Calculated properties

[HSE] Ba2BiSbO6 (R-3), +0.5% biaxial strain in the (0001) plane: lattice parameter a = 6.098 angstrom, unit cell dimension c = 14.65 angstrom, mass density = 7.409 g/cc, mean distance to the closest neighbouring atom = 2.186 angstrom, smallest first-neighbour distance of barium = 2.762 angstrom, maximum distance from Ba to its first-shell neighbors = 2.762 angstrom [expt.: unstrained Ba2BiSbO6 (R-3): a = 6.059, c = 14.781 Å (diffraction)]
[HSEsol] CaSn2GeO7 (Cmcm): ΔE_f = -2.07 eV per atom